Computed values

| Compound | Space group | Case | Method | Remark | Result | experiment |
|---|---|---|---|---|---|---|
| Cl6HgMnPb | No. 163 | - | r2SCAN+U+rVV10 | - | mean Bader charge (Pb) 1.37 e; mean Bader charge (Hg) 0.98 e; mean Bader charge (Mn) 1.47 e; mean Bader charge (Cl) -0.64 e | - |
| film of In(101) on monoclinic MoO2(010), fit 2 | - | - | r2SCAN+rVV10 | - | work of separation 0.903 J/m²; shortest distance across 2.22 Å; contact potential -2.14 eV | - |
| Al3Ge3Y | No. 148 | - | r2SCAN | - | volume 21.9 Å³ per atom | - |
| BaMo2O8Sr | No. 119 | - | r2SCAN | - | electronic permittivity 3.01; ionic permittivity 4.32; refractive index 1.73; birefringence 0.104; reflectance below the gap 0.072; electronic polarisability 20.6 Å³ per formula unit | - |
| As4SiTe7 | No. 164 | - | r2SCAN+rVV10 | - | hole mass (in the ab plane) 0.24 m_e; hole mass (along c) 0.21 m_e | - |
| WMoN4 | C2 | - | r2SCAN | - | net moment 0.00 μB per atom | - |
| Cr3MoNb2 | No. 166 | under biaxial strain of +1% in the (0001) plane | rev-vdW-DF2 | - | calculated band gap 0.00 eV | - |
| CMo2N2Ti | No. 156 | - | PBEsol | - | bulk modulus 334 GPa | - |
| PtRu2Zr3 | No. 123 | - | r2SCAN | - | elastic constant (C11) 288 GPa; elastic constant (C12) 117 GPa; elastic constant (C13) 156 GPa; elastic constant (C33) 239 GPa; elastic constant (C44) 55.6 GPa; elastic constant (C66) 51.3 GPa | - |
| BaNi4O8 | No. 166 | - | r2SCAN+U, with HSE06's ε∞ | - | static permittivity 10.6 | - |
| amorphous AlN | - | Li interstitial, mean across sites | r2SCAN | the same calculation in HSE06 failed its lab check in oxides; a learned potential made the glass | transition level above valence band (+1/0) 2.34 eV | - |
| As2FeO7 | No. 5 | - | r2SCAN+U | - | magnetisation 0.38 T; spin polarisation at Fermi level 100 % | - |
| B2 ScRu | Pm-3m | - | r2SCAN+rVV10 | - | energy of formation -0.55 eV per atom | formation enthalpy -89 kJ/mol (powder, direct synthesis calorimetry) |
| La6NiPt2 | No. 14 | - | r2SCAN | - | energy of formation -0.65 eV per atom | - |
| HfRu(110)/SiC(110) (F-43m) stack | - | - | r2SCAN+rVV10 with HSE06 band edges | this method failed a lab check: a barrier's change between two metals on one substrate | electron barrier -0.04 eV; hole barrier 2.26 eV | - |
| InPdSn | No. 216 | - | rev-vdW-DF2 | - | lowest optical phonon at the zone centre (negative if imaginary) 124.5 cm⁻¹ | - |
| paraelectric ISSb | - | - | rev-vdW-DF2 | - | elastic constant C33 29.7 GPa; elastic constant C44 21.3 GPa | - |
| Sc6SeTe8 | No. 156 | under biaxial strain of -1% in the (0001) plane | rev-vdW-DF2 | - | calculated smallest direct gap 0.788 eV | - |
| Al3C3Mo2V4 | No. 15 | - | r2SCAN | - | electrons per atom (filled shells, C 2p) 3.2; band centre from the Fermi level (filled shells, C 2p) -5.07 eV | - |
| ordered In0.25Al0.75N | No. 160 | - | r2SCAN | - | lowest optical phonon at the zone centre (negative if imaginary) 94.02 cm⁻¹; mean lattice thermal conductivity at 300 K 83.22 W/(m K); lattice thermal conductivity across the c axis at 300 K 110.6 W/(m K); mean lattice thermal conductivity at 300 K with a single isotope of each element 83.67 W/(m K) | - |
| Ba5Ga5Sn | P-6m2 | - | PBEsol + SOC | - | phonon energy below which half of the resistivity at 77 K lies 7.5 meV | - |
| SrMg2PAs | P3m1 | - | DD-r2SCANH | - | calculated smallest direct gap 3.034 eV | - |
| InV2 | No. 139 | - | LDA | - | calculated band gap 0.00 eV | - |
| AuRh5Zn6 | No. 71 | - | r2SCAN | - | colour CIELAB (L*) 79; colour CIELAB (a*) -2; colour CIELAB (b*) 2; colour CIELAB (C*) 3 | - |
| As3Si | No. 166 | wavelength: 850, thickness: 600, diameter: 5, bias: 1.2, gap: HSE06, bands: hse06 | HSE06, with r2SCAN's spin-orbit correction | - | calculated band gap in the photodiode 0.92 eV | - |
| amorphous IZO (Zn:In = 71:29) | - | - | r2SCAN+rVV10 | a learned potential made the glass | Cahill-Pohl minimum thermal conductivity at 300 K 0.93 W/(m K); Cahill-Pohl minimum thermal conductivity at high temperature 1.0 W/(m K); longitudinal speed of sound 5.04 km/s; transverse speed of sound 2.49 km/s | - |
| AlO6Sn2Ta | No. 148 | - | MACE-MPA-0 (machine-learned potential) | - | volume 12.3 Å³ per atom | - |
| Ba2FeNZn | No. 123 | - | HSE06 | not the ground state; doubtful | calculated band gap 0.00 eV | - |
| Ni3PtS6Tl2 | No. 164 | - | r2SCAN | - | band centre from the valence band top (filled shells, Pt 5d) -3.90 eV; electrons per atom (filled shells, S 3p) 4.5; band centre from the valence band top (filled shells, S 3p) -3.52 eV | - |
| Ba(SH)2 | Pnma | - | HSE06 | - | calculated band gap 4.46 eV | - |
| Co3Ag3Sb4 | Pm | - | r2SCAN+rVV10 | - | energy of formation -0.01 eV per atom | - |
| As2MgO8Sn | No. 12 | - | r2SCAN | - | rms displacement along one axis at 0 K (Mg) 0.054 Å; rms displacement along one axis at 0 K (Sn) 0.032 Å; rms displacement along one axis at 0 K (As) 0.034 Å; rms displacement along one axis at 0 K (O) 0.056 Å | - |